DFT results

ferberite (WFeO<sub>4</sub>) (P2/c) by revPBE+D3 (remark: D3 may have made this false) => lattice constant a 4.703 Å, lattice constant b 5.730 Å, c lattice constant 4.969 Å, β angle 89.24 deg [lab value: a = 4.742, b = 5.716, c = 4.971 Å (single crystal, 300 K, single-crystal XRD, on the paper's own axes)]